Calculated properties

Ba2MgB6O12 [#148] / r2SCAN / cell volume per atom 11 Å³ per atom [expt.: volume 11.57 Å³/atom (293 K, diffraction)]
TaPbSe2 [#187] / MS-PBEl / cell volume per atom 25 Å³ per atom [expt.: volume 23.96 Å³/atom (diffraction)]
NbMoPd [#129], +2% (001) biaxial strain / r2SCAN / cell volume per atom 17 Å³ per atom
Co2RhZn2 [I4/mmm] / optB86b-vdW / cell volume per atom 12 Å³ per atom
SrAl2C2 [#164], +0.5% (0001) biaxial strain / r2SCAN / cell volume per atom 14 Å³ per atom
Al3P2As [#156], at a pressure of 1 GPa / PET-OMat-S (machine-learned potential) / cell volume per atom 21 Å³ per atom
In2CrTe4 [#164] / r²SCAN+rVV10 / cell volume per atom 33 Å³ per atom
Y2MgInC [#123] / r2SCAN / cell volume per atom 22 Å³ per atom